Task: estimate the r2SCAN+rVV10 result for Ca4Sn3S5 (I4/mmm, No. 139).
Answer: formation energy per atom -1.57 eV per atom

Task: estimate the r2SCAN meta-GGA result for cobalt at the tin position in cubic Nb3Sn (sublattice concentration 1/8).
Answer: substitution energy E_sub 1.52 eV

Q: What does r2SCAN meta-GGA give for half-Heusler ScNiBi (F-43m, No. 216)?
A: The vibrational Helmholtz free energy at 50 K is 29 meV per atom, the vibrational Helmholtz free energy at 100 K is 26 meV per atom, the vibrational Helmholtz free energy at 200 K is 7 meV per atom, the vibrational Helmholtz free energy at 298 K is -24 meV per atom, the vibrational Helmholtz free energy at 600 K is -159 meV per atom and the vibrational Helmholtz free energy at 1000 K is -399 meV per atom.

When PtPb (P63/mmc) is measured, the formation enthalpy is -69 kJ/mol, or -0.36 eV per atom (by direct synthesis calorimetry).
Task: estimate the PET-OMATPES (a learned potential that was trained on r2SCAN), at its own relaxed structure and not DFT's result for PtPb (P63/mmc, No. 194).
Answer: formation energy per atom -0.32 eV per atom

Q: What does HSE06 hybrid DFT give for AgGaSe2 (Pmn21, No. 31)?
A: The average DOS within approximately ±0.4 eV of the Fermi level is 0.031 states/eV per atom.

Q: What does G0W0@r2SCAN, with spin-orbit coupling where it matters, at 300 K give for monoclinic BiScO3?
A: The hole DOS effective mass (G0W0) is 4.74 m₀.

Q: What does r2SCAN+rVV10 with HSE06 band edges give for P63/mmc CaIn2P2(10-12) on Pnma MoO3(100)?
A: The valence band discontinuity ΔE_v (positive if higher in CaIn2P2) is 3.34 eV and the conduction band discontinuity ΔE_c (positive if higher in CaIn2P2) is 1.28 eV.

Task: estimate the r2SCAN meta-GGA result for ThRhAl (P-62m, No. 189).
Answer: cell volume per atom 20.5 Å³ per atom

Q: What does r2SCAN+U give for Li2CuP2O7 (C2/c, No. 15)?
A: The magnitude of C_Q(Cu) is 64.8 MHz, the highest zero-field quadrupole resonance frequency of the Cu nuclei is 32.4 MHz, the zz component of the P electric-field-gradient tensor in its principal axis system is 5.77 ×10²¹ V/m² and the asymmetry parameter η of the P EFG tensor is 0.52.

Q: What does M06 give for half-Heusler NbIrGe?
A: The calculated minimum vertical band gap is 2.538 eV.

Task: estimate the r2SCAN+U result for CrSbO4 (I-4m2, No. 119).
Answer: pressure derivative of the band gap 9.7 meV/GPa, calculated change in band gap per unit volumetric strain -1.57 eV, calculated change in the smallest direct energy gap per unit volumetric strain -4.91 eV, d ln μ/d ln V of the magnetic moment μ 0.14 and bulk modulus (K) 162 GPa

Task: estimate the r2SCAN+DMFT at 600 K with a fixed double counting result for LiMn2SbN (P4/mmm) (double counting: fixed, kelvin: 600).
Answer: magnetic-ion contribution to the states at the poorer edge of the DMFT gap (0 if there is no gap or a wide band sets it) 0.00 %

Task: estimate the Meep, on r2SCAN result for Er11Ir4Tl9 (Cmmm).
Answer: wire-grid polarizer extinction ratio at 365 nm 27.1 dB and WGP transmittance at 365 nm 66 %

Q: What does r2SCAN meta-GGA give for SrMg8Ag4 (I4/mmm, No. 139)?
A: The average QTAIM atomic volume of Sr is 21.3 Å3, the average QTAIM atomic volume of Mg is 11.7 Å3 and the average QTAIM atomic volume of Ag is 41.4 Å3.

Task: estimate the HSE06 hybrid DFT result for rock-salt TiC (-0.5% [110] uniaxial strain).
Answer: calculated energy gap 0.00 eV

Q: What does MACE-MPA-0 (machine-learned potential) give for V2W (I4/mmm, No. 139)?
A: The frequency of the lowest Γ-point optical mode (negative values denote imaginary frequencies) is 175.9 1/cm.